Computed values

* Ag2Zn6Al (C2/c): r²SCAN energy above hull 59 meV/atom, cohesive energy 1.99 eV/atom, states at Fermi level 0.21 per eV per atom, unenhanced Sommerfeld coefficient 4.41 mJ/(mol K²), density 7.46 g/cm³
* Rh3CoGa2 (P2/m): PBEsol+DMFT electronic heat capacity coefficient γ 54.096 mJ/(mol K²)
* NbO (R-3m): GGA-PBEsol entropy at 298.15 K 42.90 J/(mol K); vs expt.: NbO (Pm-3m): standard entropy = 48.1 J/(mol K) (298 K)
* AgIn2 with Sn on 2 of 16 In sites: r²SCAN volume change on forming from the elements -3.72 %, heat of formation -0.0343 eV/atom, energy above competing phases 0.0067 eV/atom
* Ti45Se16 (C2/m): r²SCAN energy above hull 0.0 meV/atom, cohesive energy 4.86 eV/atom, states at Fermi level 0.71 per eV per atom, unenhanced Sommerfeld coefficient 102.5 mJ/(mol K²), density 5.65 g/cm³
* ordered Sr2Ge0.5Sn0.5 (R-3m): r²SCAN lowest optical phonon at the zone centre (negative if imaginary) 65.31 cm⁻¹, mean linear thermal expansion coefficient at 300 K 15.06 10⁻⁶/K, mean Grüneisen parameter at 300 K 1.251, heat capacity at constant pressure at 300 K 74.64 J/(mol K), entropy at 298.15 K 136.47 J/(mol K)
* YAuIn2 (P4/mmm): r²SCAN energy above hull 96 meV/atom, cohesive energy 3.67 eV/atom, states at Fermi level 0.43 per eV per atom, unenhanced Sommerfeld coefficient 4.08 mJ/(mol K²), density 9.43 g/cm³, formation energy with spin-orbit coupling -0.587 eV/atom
* La3Ga5SiO14 (P3): r²SCAN isochoric heat capacity (50 K) 83 J/(mol K), isochoric heat capacity (100 K) 198 J/(mol K), isochoric heat capacity (200 K) 350 J/(mol K), isochoric heat capacity (298 K) 432 J/(mol K), isochoric heat capacity (600 K) 527 J/(mol K), isochoric heat capacity (1000 K) 557 J/(mol K); vs expt.: La3Ga5SiO14 (P321): heat capacity = 457.9 J/(mol K) (single crystal, 300 K)
* LiLa2PtO6 (P21/c): r²SCAN energy above hull 0.0 meV/atom, cohesive energy 5.69 eV/atom, states at Fermi level 0.35 per eV per atom, unenhanced Sommerfeld coefficient 8.2 mJ/(mol K²), density 7.73 g/cm³, formation energy with spin-orbit coupling -2.487 eV/atom
* Pd3Zn (Pmmm): PBEsol+DMFT electronic heat capacity coefficient γ 3.056 mJ/(mol K²)
* Sr2Cu3AuGe4 (P-4m2): r²SCAN energy above hull 53 meV/atom, cohesive energy 3.81 eV/atom, states at Fermi level 0.38 per eV per atom, unenhanced Sommerfeld coefficient 9.1 mJ/(mol K²), density 7.41 g/cm³, formation energy with spin-orbit coupling -0.396 eV/atom
* amorphous Ta0.67Bi0.17Si0.16O2.25: r²SCAN+rVV10 (remark: a learned potential made the glass) vibrational entropy at 300 K 2.48 k_B per atom, zero-point energy 73.7 meV/atom
* ordered Sn0.5Si0.5O2 (Cmmm): r²SCAN lowest optical phonon at the zone centre (negative if imaginary) 149.3 cm⁻¹, mean linear thermal expansion coefficient at 300 K 4.085 10⁻⁶/K, mean Grüneisen parameter at 300 K 1.129, heat capacity at constant pressure at 300 K 50.10 J/(mol K), entropy at 298.15 K 40.47 J/(mol K)
* ZnPd2PtO6 (Cmmm): r²SCAN vibrational entropy (50 K) 12 J/(mol K), vibrational entropy (100 K) 45 J/(mol K), vibrational entropy (200 K) 118 J/(mol K), vibrational entropy (298 K) 184 J/(mol K), vibrational entropy (600 K) 331 J/(mol K), vibrational entropy (1000 K) 451 J/(mol K)
* D019 Fe3Ga (P63/mmc), +2% uniaxial strain along [0001], other dimensions held: PBEsol+DMFT electronic heat capacity coefficient γ 86.92 mJ/(mol K²)
* MgFe4Sn6 (I-42m): PBEsol+DMFT electronic heat capacity coefficient γ 150.0 mJ/(mol K²)
* ScTiO (P4/nmm): r²SCAN energy above hull 29 meV/atom, cohesive energy 5.97 eV/atom, states at Fermi level 0.61 per eV per atom, unenhanced Sommerfeld coefficient 4.32 mJ/(mol K²), density 4.51 g/cm³
* TiAu4 (I4/m): PBEsol+DMFT electronic heat capacity coefficient γ 8.245 mJ/(mol K²)
* ScNi9In2 (R-3m): r²SCAN energy above hull 68 meV/atom, cohesive energy 4.39 eV/atom, states at Fermi level 0.81 per eV per atom, unenhanced Sommerfeld coefficient 22.9 mJ/(mol K²), density 8.56 g/cm³
* NiAs-type TiS: PBEsol+DMFT electronic heat capacity coefficient γ 4.768 mJ/(mol K²)
* half-Heusler MgPtSb: r²SCAN vibrational entropy (50 K) 13.8 J/(mol K), vibrational entropy (100 K) 40.5 J/(mol K), vibrational entropy (200 K) 81.9 J/(mol K), vibrational entropy (298 K) 109.5 J/(mol K), vibrational entropy (600 K) 160.2 J/(mol K), vibrational entropy (1000 K) 198.3 J/(mol K)
* Zr3SnO8 (P-43m): r²SCAN, harmonic, at constant volume harmonic heat capacity at 298 K by r2SCAN 226 J/(mol K)
* Ca3Ni2Sn7 (Cmmm): r²SCAN energy above hull 31 meV/atom, cohesive energy 3.64 eV/atom, states at Fermi level 0.47 per eV per atom, unenhanced Sommerfeld coefficient 13.4 mJ/(mol K²), density 6.13 g/cm³, formation energy with spin-orbit coupling -0.441 eV/atom
* TiCrMnC (P4/nmm), double counting: fixed, bands: r2scan, kelvin: 600: r²SCAN+DMFT at 600 K with a fixed double counting magnetic ions' share of the states at the poorer edge of the gap by DMFT, taken as 0 if there is no gap or a wide band sets it 0.00 %, electronic heat capacity coefficient by DMFT 14.0 mJ/(mol K²)